Ag2ZnSnTeS3 (Cm) was studied in r²SCAN+rVV10, where its S_vib(50 K) equals 62.4 J/(mol K), its S_vib(100 K) equals 134.4 J/(mol K), its S_vib(200 K) equals 240.8 J/(mol K), its S_vib(298 K) equals 312.8 J/(mol K), its S_vib(600 K) equals 447.2 J/(mol K) and its S_vib(1000 K) equals 548.0 J/(mol K). NiLiRb2Cl6 (P-3m1) was studied in r²SCAN+U+rVV10, where its S_vib(50 K) equals 60 J/(mol K), its S_vib(100 K) equals 153 J/(mol K), its S_vib(200 K) equals 291 J/(mol K), its S_vib(298 K) equals 383 J/(mol K), its S_vib(600 K) equals 552 J/(mol K) and its S_vib(1000 K) equals 679 J/(mol K). rock-salt BaS was studied in r²SCAN+rVV10, where its S_vib(50 K) equals 10.6 J/(mol K), its S_vib(100 K) equals 30.2 J/(mol K), its S_vib(200 K) equals 59.2 J/(mol K), its S_vib(298 K) equals 78.0 J/(mol K), its S_vib(600 K) equals 112.2 J/(mol K) and its S_vib(1000 K) equals 137.6 J/(mol K). Experiment gives it a standard entropy of 78.2 J/(mol K) (298.15 K, evaluated compilation). ZnMgTe2 (P3m1) was studied in r²SCAN+rVV10, where its S_vib(50 K) equals 27.6 J/(mol K), its S_vib(100 K) equals 66.0 J/(mol K), its S_vib(200 K) equals 122.0 J/(mol K), its S_vib(298 K) equals 158.8 J/(mol K), its S_vib(600 K) equals 226.4 J/(mol K) and its S_vib(1000 K) equals 277.2 J/(mol K). Within r²SCAN+rVV10, Cs3OBr (P6_3/mmc) is found to have a S_vib(50 K) of 70.0 J/(mol K), a S_vib(100 K) of 134.0 J/(mol K), a S_vib(200 K) of 211.5 J/(mol K), a S_vib(298 K) of 259.0 J/(mol K), a S_vib(600 K) of 345.0 J/(mol K) and a S_vib(1000 K) of 408.0 J/(mol K). Within r²SCAN+U, Mn2GdO5 (Pbam) is found to have a S_vib(50 K) of 6.4 J/(mol K), a S_vib(100 K) of 28.0 J/(mol K), a S_vib(200 K) of 83.2 J/(mol K), a S_vib(298 K) of 135.2 J/(mol K), a S_vib(600 K) of 253.6 J/(mol K) and a S_vib(1000 K) of 350.4 J/(mol K). Ir3Ge7 (Im-3m) was studied in r2SCAN meta-GGA, where its S_vib(50 K) equals 24 J/(mol K), its S_vib(100 K) equals 100 J/(mol K), its S_vib(200 K) equals 233 J/(mol K), its S_vib(298 K) equals 324 J/(mol K), its S_vib(600 K) equals 493 J/(mol K) and its S_vib(1000 K) equals 619 J/(mol K). Within r2SCAN meta-GGA, macedonite (TiPbO3) is found to have a S_vib(50 K) of 14.0 J/(mol K), a S_vib(100 K) of 38.0 J/(mol K), a S_vib(200 K) of 84.5 J/(mol K), a S_vib(298 K) of 121.5 J/(mol K), a S_vib(600 K) of 198.5 J/(mol K) and a S_vib(1000 K) of 259.5 J/(mol K). Measurements on it find a standard entropy of 111.9 J/(mol K) (macedonite, 298.15 K). Within r2SCAN meta-GGA, V2CuO6 (C2/c) is found to have a S_vib(50 K) of 16.2 J/(mol K), a S_vib(100 K) of 51.3 J/(mol K), a S_vib(200 K) of 123.3 J/(mol K), a S_vib(298 K) of 182.7 J/(mol K), a S_vib(600 K) of 312.3 J/(mol K) and a S_vib(1000 K) of 419.4 J/(mol K). Within r²SCAN+U, VO2(M1) (VO2) (P21/c) is found to have a S_vib(50 K) of 1.5 J/(mol K), a S_vib(100 K) of 8.7 J/(mol K), a S_vib(200 K) of 29.4 J/(mol K), a S_vib(298 K) of 49.2 J/(mol K), a S_vib(600 K) of 93.6 J/(mol K) and a S_vib(1000 K) of 129.9 J/(mol K). Experiment gives VO2 (P21/c) a standard entropy of 51.5 J/(mol K) (alpha, monoclinic, 298 K). Within r2SCAN meta-GGA, Pu2CdMgO8 (Cmmm) is found to have a S_vib(50 K) of 22 J/(mol K), a S_vib(100 K) of 71 J/(mol K), a S_vib(200 K) of 178 J/(mol K), a S_vib(298 K) of 265 J/(mol K), a S_vib(600 K) of 451 J/(mol K) and a S_vib(1000 K) of 598 J/(mol K). Within r2SCAN meta-GGA, SrBa2TeO6 (C2/m) is found to have a S_vib(50 K) of 30 J/(mol K), a S_vib(100 K) of 88 J/(mol K), a S_vib(200 K) of 186 J/(mol K), a S_vib(298 K) of 261 J/(mol K), a S_vib(600 K) of 416 J/(mol K) and a S_vib(1000 K) of 538 J/(mol K). Within r2SCAN meta-GGA, ussingite (Na2AlSi3O9H) is found to have a S_vib(50 K) of 16 J/(mol K), a S_vib(100 K) of 64 J/(mol K), a S_vib(200 K) of 166 J/(mol K), a S_vib(298 K) of 254 J/(mol K), a S_vib(600 K) of 461 J/(mol K) and a S_vib(1000 K) of 642 J/(mol K). BaTaF7 (P21/m) was studied in r2SCAN meta-GGA, where its S_vib(50 K) equals 31.5 J/(mol K), its S_vib(100 K) equals 83.7 J/(mol K), its S_vib(200 K) equals 172.8 J/(mol K), its S_vib(298 K) equals 242.1 J/(mol K), its S_vib(600 K) equals 383.4 J/(mol K) and its S_vib(1000 K) equals 495.0 J/(mol K). Within r²SCAN+rVV10, ZnFrI3 (Cmc2_1) is found to have a S_vib(50 K) of 82.5 J/(mol K), a S_vib(100 K) of 150.5 J/(mol K), a S_vib(200 K) of 230.5 J/(mol K), a S_vib(298 K) of 279.0 J/(mol K), a S_vib(600 K) of 365.5 J/(mol K) and a S_vib(1000 K) of 429.0 J/(mol K). Within r2SCAN meta-GGA, AlScSr2O5 (Ima2) is found to have a S_vib(50 K) of 12.6 J/(mol K), a S_vib(100 K) of 49.5 J/(mol K), a S_vib(200 K) of 126.9 J/(mol K), a S_vib(298 K) of 190.8 J/(mol K), a S_vib(600 K) of 326.7 J/(mol K) and a S_vib(1000 K) of 436.5 J/(mol K). Within r²SCAN+U, BaCo2As2O8 (R-3) is found to have a S_vib(50 K) of 23 J/(mol K), a S_vib(100 K) of 77 J/(mol K), a S_vib(200 K) of 185 J/(mol K), a S_vib(298 K) of 273 J/(mol K), a S_vib(600 K) of 464 J/(mol K) and a S_vib(1000 K) of 621 J/(mol K). Within r²SCAN+rVV10, NH4F·NH3 (Pca2_1) is found to have a S_vib(50 K) of 11 J/(mol K), a S_vib(100 K) of 33 J/(mol K), a S_vib(200 K) of 76 J/(mol K), a S_vib(298 K) of 112 J/(mol K), a S_vib(600 K) of 196 J/(mol K) and a S_vib(1000 K) of 277 J/(mol K). Within r²SCAN+rVV10, BiRbS2 (R-3m) is found to have a S_vib(50 K) of 28.0 J/(mol K), a S_vib(100 K) of 68.4 J/(mol K), a S_vib(200 K) of 126.0 J/(mol K), a S_vib(298 K) of 163.2 J/(mol K), a S_vib(600 K) of 231.6 J/(mol K) and a S_vib(1000 K) of 282.0 J/(mol K). CoBaO2 (P3_121) was studied in r²SCAN+U, where its S_vib(50 K) equals 12.8 J/(mol K), its S_vib(100 K) equals 38.0 J/(mol K), its S_vib(200 K) equals 82.0 J/(mol K), its S_vib(298 K) equals 114.4 J/(mol K), its S_vib(600 K) equals 178.8 J/(mol K) and its S_vib(1000 K) equals 228.4 J/(mol K). Within r²SCAN+rVV10, CuScTe2 (R3m) is found to have a S_vib(50 K) of 22.4 J/(mol K), a S_vib(100 K) of 62.0 J/(mol K), a S_vib(200 K) of 120.0 J/(mol K), a S_vib(298 K) of 157.2 J/(mol K), a S_vib(600 K) of 225.6 J/(mol K) and a S_vib(1000 K) of 276.4 J/(mol K). SiF4 (I-43m) was studied in r²SCAN+rVV10, where its S_vib(50 K) equals 21.5 J/(mol K), its S_vib(100 K) equals 51.0 J/(mol K), its S_vib(200 K) equals 96.0 J/(mol K), its S_vib(298 K) equals 129.5 J/(mol K), its S_vib(600 K) equals 200.5 J/(mol K) and its S_vib(1000 K) equals 259.5 J/(mol K). Within r2SCAN meta-GGA, AlRuFeV (F-43m) is found to have a S_vib(50 K) of 2.4 J/(mol K), a S_vib(100 K) of 16.4 J/(mol K), a S_vib(200 K) of 56.0 J/(mol K), a S_vib(298 K) of 88.4 J/(mol K), a S_vib(600 K) of 152.8 J/(mol K) and a S_vib(1000 K) of 202.8 J/(mol K). Within r2SCAN meta-GGA, ZnCN2 (R-3m) is found to have a S_vib(50 K) of 4.4 J/(mol K), a S_vib(100 K) of 18.8 J/(mol K), a S_vib(200 K) of 49.6 J/(mol K), a S_vib(298 K) of 74.4 J/(mol K), a S_vib(600 K) of 127.2 J/(mol K) and a S_vib(1000 K) of 172.4 J/(mol K). Within r2SCAN meta-GGA, kesterite-type ZnCu2GeS4 is found to have a S_vib(50 K) of 25.6 J/(mol K), a S_vib(100 K) of 77.6 J/(mol K), a S_vib(200 K) of 170.4 J/(mol K), a S_vib(298 K) of 238.4 J/(mol K), a S_vib(600 K) of 370.4 J/(mol K) and a S_vib(1000 K) of 470.4 J/(mol K). Within r2SCAN meta-GGA, Sr3Ge2B6O16 (P-1) is found to have a S_vib(50 K) of 27 J/(mol K), a S_vib(100 K) of 100 J/(mol K), a S_vib(200 K) of 256 J/(mol K), a S_vib(298 K) of 397 J/(mol K), a S_vib(600 K) of 740 J/(mol K) and a S_vib(1000 K) of 1048 J/(mol K). Within r2SCAN meta-GGA, CrAgSe2 (R3m) is found to have a S_vib(50 K) of 32.4 J/(mol K), a S_vib(100 K) of 68.8 J/(mol K), a S_vib(200 K) of 124.0 J/(mol K), a S_vib(298 K) of 160.8 J/(mol K), a S_vib(600 K) of 228.4 J/(mol K) and a S_vib(1000 K) of 279.2 J/(mol K). Dy2EuS4 (Pnma) was studied in r2SCAN meta-GGA, where its S_vib(50 K) equals 30.1 J/(mol K), its S_vib(100 K) equals 86.1 J/(mol K), its S_vib(200 K) equals 177.1 J/(mol K), its S_vib(298 K) equals 240.1 J/(mol K), its S_vib(600 K) equals 357.7 J/(mol K) and its S_vib(1000 K) equals 445.9 J/(mol K). Within r2SCAN meta-GGA, Ru2DyBa3O9 (P6_3/mmc) is found to have a S_vib(50 K) of 38 J/(mol K), a S_vib(100 K) of 118 J/(mol K), a S_vib(200 K) of 264 J/(mol K), a S_vib(298 K) of 378 J/(mol K), a S_vib(600 K) of 612 J/(mol K) and a S_vib(1000 K) of 796 J/(mol K). Within r2SCAN meta-GGA, Dy2Na2B2TeO10 (P2_1/c) is found to have a S_vib(50 K) of 20 J/(mol K), a S_vib(100 K) of 80 J/(mol K), a S_vib(200 K) of 207 J/(mol K), a S_vib(298 K) of 314 J/(mol K), a S_vib(600 K) of 552 J/(mol K) and a S_vib(1000 K) of 751 J/(mol K). Within r2SCAN meta-GGA, Mo5Ge3C (P6_3/mcm) is found to have a S_vib(50 K) of 14.4 J/(mol K), a S_vib(100 K) of 67.5 J/(mol K), a S_vib(200 K) of 171.0 J/(mol K), a S_vib(298 K) of 246.6 J/(mol K), a S_vib(600 K) of 393.3 J/(mol K) and a S_vib(1000 K) of 505.8 J/(mol K). Within r²SCAN+rVV10, AuCdRbS2 (Pcca) is found to have a S_vib(50 K) of 50.5 J/(mol K), a S_vib(100 K) of 102.0 J/(mol K), a S_vib(200 K) of 171.5 J/(mol K), a S_vib(298 K) of 217.5 J/(mol K), a S_vib(600 K) of 302.0 J/(mol K) and a S_vib(1000 K) of 365.0 J/(mol K).